{"formula": "SnPt4Ni3", "sg": "#139", "xc": "r2SCAN", "density [g/cm³]": 15.8}
{"formula": "tetragonal double perovskite WZnSr2O6", "case": "point defect Sc_Sr, site fraction 1/6", "xc": "HSE06", "remark": "doubtful: the cell's symmetry or starting geometry may have kept it from a lower structure", "calculated widest gap near the Fermi level [eV]": 3.637}
{"formula": "Tl6SI4", "sg": "#128", "xc": "r²SCAN+rVV10", "distance to the next valence band [eV]": 0.23}
{"formula": "In3Rh2Zr2", "sg": "#12", "xc": "r2SCAN", "elastic constant (C11) [GPa]": 118, "elastic constant (C12) [GPa]": 104, "elastic constant (C13) [GPa]": 82.4, "elastic constant (C22) [GPa]": 164, "elastic constant (C23) [GPa]": 110, "elastic constant (C33) [GPa]": 160}
{"formula": "BSe", "sg": "#186", "xc": "G0W0 with the Wannier-Mott model (from r²SCAN)", "remark": "with the binding by the Wannier-Mott model", "energy of the lowest direct exciton by G0W0 and the Bethe-Salpeter equation [eV]": 3.90}
{"formula": "Fe2YBC", "sg": "#63", "xc": "r2SCAN", "band centre from the Fermi level (filled shells, C 2p) [eV]": -3.33}
{"formula": "Al2InZn2", "sg": "#139", "case": "(100)-oriented surface, film thickness 7.9 Å", "xc": "HSE06", "calculated band gap [eV]": 0.00}
{"formula": "GaRhSe3", "sg": "#11", "case": "ultrathin sheet, 2-layer-thick film", "xc": "LDA", "surface electron affinity [eV]": 4.97}
{"formula": "Sc3InO", "sg": "Pm-3m", "case": "(110) surface, ending in ScInO over 2 Sc", "xc": "r2SCAN", "work function [eV]": 3.38}
{"formula": "Li7AsN4", "sg": "#137", "xc": "r2SCAN", "volume [Å³ per atom]": 9.0}
{"formula": "ordered Al4.5Ga1.5N", "sg": "#164", "xc": "PBEsol+SOC", "density of states within about 0.4 eV of the Fermi level [states/eV per atom]": 0.340}
{"formula": "InSr", "sg": "#166", "case": "starting prototype: CuPt", "xc": "r²SCAN+D3(BJ)-ATM", "density of states within about 0.2 eV of the Fermi level [states/eV per atom]": 0.840, "mean Fermi velocity [10⁵ m/s]": 5.365, "energy relative to the R-3m structure [meV/atom]": 155.5}
{"formula": "Co64Zr17B12Fe7 metallic glass", "xc": "r2SCAN", "remark": "a learned potential made the glass; this method failed its lab check", "vibrational thermal conductivity at 300 K [W/(m K)]": 0.76}
{"formula": "In5IrCe", "sg": "#123", "xc": "r2SCAN", "bulk modulus [GPa]": 78, "experiment": "bulk modulus = 87.6 GPa (tetragonal HoCoGa5 type, powder, 295 K, high-pressure x-ray diffraction)"}
{"formula": "WBiSbO6", "sg": "#5", "xc": "r2SCAN", "volume [Å³ per atom]": 14.1}
{"formula": "IrNi3La2Ge4", "sg": "#99", "case": "point defect V_La^0, La-rich conditions", "xc": "r2SCAN", "formation energy [eV]": 4.64}
{"formula": "Zr3NiIrAuAl3", "sg": "P-6", "xc": "r2SCAN", "states at Fermi level with spin-orbit coupling [per eV per atom]": 0.25}
{"formula": "ordered Mg0.375Cd0.125Zn0.5Se", "sg": "#156", "xc": "PBEsol", "remark": "doubtful", "mean electronic relative permittivity": 6.407, "mean lattice thermal conductivity at 300 K [W/(m K)]": 5.888, "lattice thermal conductivity across the c axis at 300 K [W/(m K)]": 7.112, "lattice thermal conductivity along the c axis at 300 K [W/(m K)]": 3.439, "mean lattice thermal conductivity at 300 K with a single isotope of each element [W/(m K)]": 6.113, "long-wavelength refractive index (mean over directions)": 2.531}
{"formula": "Pt9Pd2Ni", "sg": "#123", "xc": "r2SCAN", "plasma frequency [eV]": 5.98, "rms Fermi velocity [×10⁵ m/s]": 3.92, "lowest plasma frequency [eV]": 5.49, "highest plasma frequency [eV]": 6.21}
{"formula": "Ga3CrTi4", "sg": "#139", "case": "(100)-oriented surface, film thickness 8.5 Å", "xc": "r2SCAN", "work function [eV]": 4.54}
{"formula": "WPt7", "sg": "Fm-3m", "xc": "PBEsol", "longitudinal speed of sound in a polycrystal [km/s]": 4.426, "transverse speed of sound in a polycrystal [km/s]": 2.030, "elastic Debye temperature [K]": 275.9}
{"formula": "hexagonal Co (0001) on cubic SrCl2 (111)", "xc": "r²SCAN+rVV10", "remark": "this method failed a lab check: work of separation", "work of separation [J/m²]": 0.57}
{"formula": "Zr3Co8Al", "sg": "P3m1", "xc": "r2SCAN", "states at the Fermi level per eV per atom of its element (Zr 4d)": 0.44, "states at the Fermi level per eV per atom of its element (Co 3d)": 0.87, "states at the Fermi level per eV per atom of its element (Al 3p)": 0.32}
{"formula": "PtCoSi4", "sg": "#123", "xc": "LDA", "density of states within about 0.2 eV of the Fermi level [states/eV per atom]": 0.203}
{"formula": "Bi4GeS7", "sg": "#164", "xc": "r²SCAN+rVV10", "nearest neighbours (Bi–S) [Å]": 2.72, "nearest neighbours (Ge–S) [Å]": 2.74}
{"formula": "SnSrBa", "sg": "#62", "case": "holes", "xc": "r²SCAN + SOC", "remark": "The undoped crystal's own electrons and holes change the coefficient by 10 μV/K or more up to 10¹⁹ per cm³ at 600 K and up to 10²⁰ at 900 K, and the second set's often at heavier doping and lower temperature too. Those values, of which some even have their sign reversed, hang on the gap, and on giving electrons and holes the same relaxation time. r2SCAN usually makes a gap too narrow. HSE06 gives these bands a gap of 0.33 eV", "Seebeck coefficient at 600 K (doping 1e+19 per cm³) [μV/K]": 287, "Seebeck coefficient at 600 K (doping 1e+20 per cm³) [μV/K]": 162, "Seebeck coefficient at 600 K (doping 1e+21 per cm³) [μV/K]": 41}
{"formula": "ordered TaVW0.5Mo0.5", "sg": "#99", "xc": "r²SCAN+rVV10", "formation energy [eV per atom]": -0.07}
{"formula": "BaTe3O9", "sg": "#11", "xc": "HSE06", "calculated least direct gap [eV]": 3.44, "calculated band gap with spin-orbit coupling [eV]": 3.45, "density [g/cm³]": 5.81, "energy above competing phases [meV/atom]": 23}
{"formula": "Sn0.758Zr0.242Se2", "sg": "P-3m1", "case": "random alloy", "xc": "HSE06", "calculated band gap with spin-orbit coupling [eV]": 0.93}
{"formula": "NdPrO2Cl2", "sg": "#99", "xc": "r2SCAN", "remark": "4f levels left out", "calculated band gap [eV]": 5.15}
{"formula": "Bi2SbTe", "sg": "#166", "xc": "MACE-MPA-0 (machine-learned potential)", "formation energy [eV per atom]": -0.08}
{"formula": "orthorhombic FeLuO3", "xc": "HSE06", "calculated band gap [eV]": 3.70, "experiment": "optical gap = 2.06 eV (orthorhombic perovskite, powder, direct-transition Tauc fit, UV-vis absorbance)"}